Simulation summary

cubic WRu3 (Pm-3m, cubic); DFT-PBEsol; V/N: 13.9 Å^3/atom
rhombohedral CaTi4Te8 (R-3m, rhombohedral); r2SCAN+rVV10; V/N: 29.6 Å^3/atom
Cu2ZnAl (P4/mmm); DFT (r2SCAN); V/N: 12.6 Å^3/atom
tetragonal CsCa4P2As (P4/mmm, tetragonal); MACE-MPA-0 (machine-learned potential); V/N: 34.1 Å^3/atom
Mg2CdHg2Te5 (C2221); DFT-PBEsol; V/N: 34.0 Å^3/atom
orthorhombic Ca2CuUS5 (Cmc2_1, orthorhombic); DFT (r2SCAN); V/N: 23.3 Å^3/atom
monoclinic TaNb2Ni2Al7 (Cm, monoclinic), uniaxial [010] strain of -1.5%; DFT (r2SCAN); V/N: 14.9 Å^3/atom
CrB-type nickel monoboride; DFT-PBEsol; V/N: 7.8 Å^3/atom; vs experimental value: volume = 8.02 Å³/atom (diffraction)
orthorhombic La6Pd2Ga (Immm, orthorhombic); DFT (r2SCAN); V/N: 30.4 Å^3/atom
orthorhombic ordered Mg0.5Zn0.5S0.5Se0.5 (Pmm2, orthorhombic); DFT-PBEsol; V/N: 22.5 Å^3/atom
Sr2AlGeAs (P21/m); r2SCAN+rVV10; V/N: 29.3 Å^3/atom
rhombohedral CsLaTe2 (R3m, rhombohedral), uniaxial [11-20] strain of -2.4%; DFT (r2SCAN); V/N: 43.6 Å^3/atom
Fr3(B12H12)At (R-3m); DFT (r2SCAN); V/N: 15.3 Å^3/atom
tetragonal Ta8W (I4/mmm, tetragonal); DFT-PBEsol; V/N: 17.4 Å^3/atom
tetragonal Ni9AlGe2 (P4/mmm, tetragonal); DFT (r2SCAN); V/N: 11.0 Å^3/atom
monoclinic CaPbCdO2Cl2 (Cm, monoclinic); MACE-MPA-0+D3(BJ) (machine-learned potential); V/N: 20.9 Å^3/atom